r2SCAN+SOC run on perovskite TaSrO2N (remark: The undoped crystal's own electrons and holes change the coefficient by 10 μV/K or more up to 10¹⁸ per cm³ at 900 K, and the second set's often at heavier doping and lower temperature too. Those values hang on the gap, and on giving electrons and holes the same relaxation time. r2SCAN usually makes a gap too narrow. HSE06 gives these bands a gap of 1.94 eV) finished: ratio of a-axis electrical conductivity to relaxation time at 600 K without doping = 8e-05 ×10¹⁸ per Ω m s, ratio of a-axis electrical conductivity to relaxation time at 900 K without doping = 0.0064 ×10¹⁸ per Ω m s, conductivity-to-relaxation-time ratio (undoped, c direction, 600 K) = 0.00029 ×10¹⁸ per Ω m s, conductivity-to-relaxation-time ratio (undoped, c direction, 900 K) = 0.026 ×10¹⁸ per Ω m s
r2SCAN run on MoRu2 (Cmcm) finished: theoretical energy gap = 0.00 eV
HSE06 run on Ni3MnSe8 (R-3m) finished: theoretical energy gap = 0.00 eV
r2SCAN+rVV10 with HSE06 band edges run on rhombohedral MgBi2Se4 (R-3m, rhombohedral), Pb replacing Bi (Pb_{Bi}) finished: (0/-1) defect level above the top of the valence band = 0.01 eV, (0/-1) defect level below the bottom of the conduction band = 1.19 eV
r2SCAN run on Sc2ReOs3 (P63/mmc) finished: V/N = 16.7 Å3/atom
r2SCAN run on tetragonal Ga3Ru2Ni (P4/mmm, tetragonal) finished: intensity reflection coefficient at 450 nm = 43 %, intensity reflection coefficient at 550 nm = 46 %, intensity reflection coefficient at 633 nm = 43 %, intensity reflection coefficient at 650 nm = 42 %
r2SCAN run on tetragonal FeMnCaC2 (I-4m2, tetragonal) finished: plasma frequency = 3.75 eV, rms band velocity at the Fermi level = 3.81 ×10⁵ m/s, ρλ = 14.8 ×10⁻¹⁶ Ω m², plasma frequency along the direction where it is lowest = 2.77 eV, maximum plasma frequency = 4.15 eV, product of bulk resistivity and mean free path (ρ_0λ) along the optimal axis = 11.9 ×10⁻¹⁶ Ω m²
r2SCAN run on trigonal Pt2Y3 (P-3m1, trigonal) finished: V/N = 24.6 Å3/atom
rigid-ion Morse (force field) run on tetragonal Sn3Ba4O10 (I4/mmm, tetragonal) finished: lowest optical-branch frequency at the BZ center (negative for an imaginary mode) = 51.31 cm-1
r2SCAN run on tetragonal ordered Y3CuAl0.5In1.5 (I4mm, tetragonal) finished: near-Fermi-level density of states (DOS, window half-width ≈ 0.4 eV) = 0.604 states/eV per atom
r2SCAN run on orthorhombic IrCr2MnO8 (Cmmm, orthorhombic) finished: mean local plus induced spin moment per Mn atom = 2.72 μ_B, mean local plus induced spin moment per Cr atom = 1.64 μ_B
r2SCAN run on cubic RuCo4Nb (F-43m, cubic) finished: on-site magnetic moment m_Nb = -0.40 μ_B, on-site magnetic moment m_Co = 1.89 μ_B, on-site magnetic moment m_Ru = 0.99 μ_B
r2SCAN run on triclinic SnGa6Zn (P-1, triclinic) finished: N(E_F) = 0.33 per eV per atom
r2SCAN run on tetragonal AlK2F5(110) (P4/mmm, tetragonal), a half-occupied layer of K termination above F finished: surface energy γ = 0.41 J m-2
r2SCAN+rVV10 run on hexagonal AuCs (P6_3/mmc, hexagonal) finished: bulk modulus B_0 = 23 GPa
RPBE run on hcp Cd finished: shear modulus of a randomly oriented polycrystal = 8.56 GPa, orientation-averaged Young's modulus = 23.5 GPa, isotropic Poisson ratio ν = 0.374, C11 = 54.8 GPa, C12 = 35.8 GPa, C13 = 23.4 GPa [measured: shear modulus = 24.1 GPa, Young's modulus = 55 GPa (close-packed hexagonal), Poisson's ratio = 0.3 (isotropic), C11 = 116 GPa (hexagonal, single crystal, 298 K), C12 = 39.72 GPa (hcp, single crystal, 300 K, adiabatic), C13 = 40.6 GPa (hcp, single crystal)]
r2SCAN run on hexagonal Ge2MoN4 (P6_3/mmc, hexagonal) finished: magnetic moment = 0.00 Bohr magnetons per atom
r2SCAN+rVV10 run on BiInSe3 (R3m) finished: heat of formation = -0.55 eV atom⁻¹
r2SCAN+U run on triclinic FeSb4O12 (P1, triclinic) finished: hole effective mass at 22° from the normal to the ac plane = 5.8 m_0, effective hole mass 15° away from the [111] direction = 14 m_0, effective hole mass 9° away from the [10−1] direction = 27 m_0
r2SCAN+rVV10 run on glassy tantalum gallium titanium oxide (Ga/(Ta+Ga+Ti) = 0.26, Ti/(Ta+Ga+Ti) = 0.22) (remark: a learned potential made the glass) finished: specific mass = 6.38 g/cc
r2SCAN run on Mo2Mn3Ni (P63/mmc) finished: d_NN(Mn–Mn) = 2.37 Å, closest Mn–Ni contact distance = 2.42 Å, closest Mo–Mn contact distance = 2.82 Å
r2SCAN run on monoclinic CdN4H8Cl2 (C2/m, monoclinic) finished: V/N = 10.3 Å3/atom
vdW-DF2 run on Ni5O8 (C2/m) (remark: not the ground state) finished: near-Fermi-level density of states (DOS, window half-width ≈ 0.4 eV) = 0.291 states/eV per atom, spin polarization near the Fermi level = -29.21 %, largest on-site spin moment = 1.401 μ_B
r2SCAN run on orthorhombic La4N2S3 (Pnnm, orthorhombic), absolute temperature 300 K finished: median free path of the heat carriers = 26 nm, median group speed of heat-conducting phonon modes = 2.3 km s⁻¹, median heat-carrier lifetime = 11 ps
r2SCAN+U run on monoclinic Co2O3H3Cl(31-1) (C2/m, monoclinic), Co2O4H4 termination above OHCl, from the bulk band edges finished: VBM depth below vacuum = 5.41 eV
r2SCAN run on orthorhombic Zn3CuAg2(010) (Cmmm, orthorhombic), slab thickness = 19.0 Å finished: surface energy γ = 1.20 J m-2
r2SCAN run on rhombohedral La2SF4 (R-3m, rhombohedral) finished: m_e* in the ab plane = 3.7 m_0, electron effective mass along c = 5.7 m_0
r2SCAN run on monoclinic AuCu2F6 (C2/c, monoclinic) finished: effective mass of electrons along the crystallographic b axis = 2.6 m_0, effective electron mass at 7° to the a direction = 3.4 m_0, electron effective mass at 7° from c* = 40 m_0
r2SCAN run on tetragonal ordered CuIn0.5Al0.5Se2 (I-4, tetragonal) finished: electron Fröhlich coupling constant = 0.185, electron-polaron binding energy E_b = 5.3 meV, effective mass of the electron polaron = 0.11 m_0, hole Fröhlich coupling constant = 0.563, h⁺ polaron binding energy = 16 meV, mean polar LO phonon energy = 29 meV
r2SCAN run on monoclinic Ag2SiS3(010) (P2_1/c, monoclinic), Ag termination above S, a half-occupied layer of S, S, Si and Ag, from the bulk band edges finished: VBM depth below vacuum = 5.89 eV
r2SCAN run on tetragonal TiPd2TlO5 (P4mm, tetragonal) finished: heat of formation = -1.29 eV atom⁻¹
HSE06+D3 run on N (P-1) (remark: doubtful: the differences between the cells may be largely numerical noise or rounding; without LO-TO splitting) finished: ω_max(Γ) = 2556 cm-1 [measured: N2 (Pa-3): highest zone-centre phonon = 2328 cm⁻¹ (Raman)]